DFT results

DFT (r2SCAN) gives Na2MnSe3 (#12) an energy offset ΔE to the next same-spin valence band of 0.00 eV.
DFT (r2SCAN) predicts that Ti3AsN (#63) has a closest Ti–N contact distance of 2.05 Å and a closest Ti–As contact distance of 2.56 Å.
DFT (r2SCAN) gives Li2InBiCl6 (#148) a minimum optical phonon frequency ω_min at the Γ point (imaginary modes negative) of 26.39 1/cm, a mean high-frequency relative permittivity of 3.373, a static refractive index n(0) averaged over directions of 1.837 and a birefringence Δn (ne − no) of 0.005.
DFT (r2SCAN) predicts that Nb3Ru4Cu (#139) has a cell length a of 4.422 Å, a lattice constant c of 12.30 Å, a volumetric mass density of 10.31 g cm⁻³, a mean NN distance of 2.639 Å, a min. Cu–1NN distance of 2.703 Å and a largest Cu–ligand distance in the first coordination shell of 3.127 Å.
DFT (r2SCAN) predicts that ScTl (P4/mmm) has a DOS at EF with SOC of 0.58 per eV per atom.
DFT (r2SCAN) predicts that Ca2CuAu2 (#71) has a theoretical Eg (with SOC) of 0.00 eV.
r2SCAN + SOC gives Ti2Co12P7 (#174) a MAE density of 0.27 MJ/m³, a MCA energy of 0.13 meV per magnetic atom, a μ₀H_a of 1.8 T, a hardness parameter κ of 1.57, a theoretical maximum energy product of 28 kJ/m³ and a spin magnetization μ₀M of 0.37 T.
a dielectric-dependent hybrid + SOC predicts that the interface of Ba0.5Pb0.5Zr0.25Ti0.75O3 with lanthanum scandate, pseudomorphic on LaScO3(001) has a valence band offset (first layer relative to the second layer) of 0.703 eV, a theoretical Eg(first layer) of 2.781 eV and a theoretical Eg(second layer) of 6.168 eV.
DFT (r2SCAN) gives the (100) surface of W2FeOsGe2 (P-4m2) (no spin) a surface energy γ of 2.78 J/m^2.
DFT (r2SCAN) predicts that the (0001) surface of Mg2SiO4 (P-3m1) (ending in half a plane of Mg over O, from the bulk band edges) has an E_vac − E_CBM of -1.13 eV.
DFT (r2SCAN) gives CuCoTiS4 (#74) a single-crystal elastic constant C44 of 48.9 GPa, a single-crystal elastic constant C55 of 40.0 GPa and a single-crystal elastic constant C66 of 39.4 GPa.
r2SCAN+U gives Cs3CaNp2O9 (P3m1) a closest Np–O contact distance of 1.97 Å, a closest Ca–O contact distance of 2.41 Å and a closest Cs–O contact distance of 3.08 Å.
r2SCAN+rVV10 predicts that SrCa2GeS4 (#8) has a volumetric mass density of 3.18 g cm⁻³, an energy relative to competing phases of 57 meV/atom and an energy of cohesion of 4.75 eV/atom.
HSE06 + SOC predicts that the interface of Al0.125Ga0.875As with gallium arsenide, pseudomorphic on GaAs(001) has a conduction band offset (second layer relative to the first layer) of -0.062 eV, a valence band offset (first layer relative to the second layer) of -0.073 eV, a theoretical Eg(first layer) of 1.439 eV and a theoretical Eg(second layer) of 1.304 eV.
HSE06 + SOC gives hole-type charge carriers in LaPdAs (#194) a S (900 K, doping 1e+18 cm⁻³) of 5 uV/K, a S (900 K, doping 1e+19 cm⁻³) of 6 uV/K, a S (900 K, doping 1e+20 cm⁻³) of 17 uV/K and a S (900 K, doping 1e+21 cm⁻³) of 34 uV/K.
DFT (r2SCAN) gives B on Si's site next to Si on Hf's site in HfSiO4 (I41/amd) a metastable trap level Et − Ev (+1/0) of -0.27 eV.
r2SCAN+rVV10 and r2SCAN gives K3SbS4 (#217) a dominant Raman mode frequency of 345 1/cm, an area percentage of the strongest Raman peak of 58, a scattering efficiency of the strongest Raman line of 1300 ×10⁻⁹ per cm per sr, a Raman scattering efficiency integrated over the whole spectrum of 2300 ×10⁻⁹ per cm per sr and a ⟨ε∞⟩ of 3.80.
DFT-PBEsol predicts that RhAsSe (#198) (under an applied pressure of 20 GPa) has a cell volume per atom of 15.6 Å³/atom.
HSE06 + SOC predicts that conduction-band electrons in wurtzite-stannite Cu2CdSiS4 has a maximum S²σ/τ at 900 K for abs(S) ≥ 100 μV/K of 9.9 ×10¹⁰ W/(m K² s).
r2SCAN and r2SCAN+rVV10 gives MgGaAlTe2Se2 (C2) a total (electronic + ionic) dielectric constant of 8.9.
hybrid DFT (HSE06) gives Al2In2PAsSb2 (#42) (+1% uniaxial strain parallel to [100]) (remark: without LO-TO splitting) a top zone-centre optical mode of 359 1/cm.
DFT (r2SCAN) gives SrZnIrO5 (#15) a main component Vzz of the EFG tensor at Sr of 10.9 ×10²¹ V/m², an electric field gradient asymmetry η at the strontium nucleus of 0.46, a magnitude of e²qQ/h at the Sr site of 80.1 MHz, a highest Sr NQR frequency of 13.1 MHz, a main component Vzz of the EFG tensor at Zn of 3.97 ×10²¹ V/m² and an electric field gradient asymmetry η at the zinc nucleus of 0.17.
r2SCAN+U and HSE06 predicts that CaCrF5 (#14) has a high-frequency dielectric constant ε∞ of 2.18, an ionic dielectric constant ε_ion of 3.59, an index of refraction of 1.48, a birefringence Δn of 0.014, an electronic zero-frequency reflectivity R(0) of 0.037 and an αel of 6.53 Å³ per formula unit.
hybrid DFT (HSE06) predicts that 2H-MoSe2 (P63/mmc) has a theoretical smallest direct gap of 1.82 eV. As measured, MoSe2 (P63/mmc) has a smallest direct gap of 1.42 eV (bulk).
r2SCAN shifted to the HSE06 gap gives LiCe2HO3 (Immm) a theoretical E_onset − Eg of 0.01 eV, a lowest photon energy with direct absorption coefficient α_dir ≥ 10 μm⁻¹ of 1.90 eV, a direct-transition absorption coefficient α(589 nm) of 12 per μm and an ideal solar cell efficiency for a 0.5 μm thick absorber with direct absorption only of 25.5 %.
optB86b-vdW predicts that sylvanite AgAuTe4 has a shear modulus of a randomly oriented polycrystal of 21.6 GPa, an orientation-averaged Young's modulus of 54.5 GPa, an isotropic Poisson's ratio of 0.259, a C11 of 63.2 GPa, a C12 of 30.6 GPa and a C13 of 22.9 GPa.
DFT (r2SCAN) gives Ba2AgBiO6 (Fm-3m) a number of electrons in occupied 4d states per Ag atom of 9.0, a band center ε_4d − EF of occupied Ag states of -4.45 eV, a number of electrons in occupied 5p states per Ba atom of 5.9, a band center ε_5p − EF of occupied Ba states of -11.17 eV, a number of electrons in occupied 6s states per Bi atom of 1.0 and a band center ε_6s − EF of occupied Bi states of -9.21 eV.
r2SCAN+U gives FeScIrO6 (P-31c) a theoretical smallest direct gap of 0.73 eV and a theoretical Eg (with SOC) of 0.09 eV.
a hybrid's calculation of manganese's light (HSE06 ΔSCF on r2SCAN+U's structure, scaled to measurement) gives KMgBO3 (P213) a Mn²⁺ emission energy of 1.95 eV.
DFT (r2SCAN) gives AgPtO2 (P2/m) (at 300 K) a κL along a in a single 100 nm grain of 2.9 W m-1 K-1, a lattice thermal conductivity along the b axis within a single 100 nm grain of 15 W m-1 K-1 and a c-axis κph within one 100 nm crystallite of 5.2 W m-1 K-1.
DFT (r2SCAN) predicts that Pt3Ga2Ge (#11) has a bandwidth of hyperbolic dispersion of 0.00 eV and an average interband ε₂ between 800 and 2500 nm of 31.
DFT (r2SCAN) predicts that CaAg (#63) has a T_vis of a 10 nm film of 43 %, a bandwidth of hyperbolic dispersion of 0.00 eV and an average interband ε₂ between 800 and 2500 nm of 27.